Simulation summary

Calculations on Ir₃RhEu₂ (space group R3̄m) with HSE06 yield a calculated VBM–CBM gap of 0.0 eV.
With r2SCAN, we obtain for B33 NiHf a calculated VBM–CBM gap of 0.0 eV.
Calculations on InSb₂S₄Cl (space group C2/m) with HSEsol yield a calculated VBM–CBM gap of 2.2 eV. Measurements on it find a band gap of 1.8 eV (UV-vis diffuse reflectance).
With r2SCAN, we obtain for RuTiSr₂O₆ (space group I4/m) a calculated VBM–CBM gap of 0.0 eV.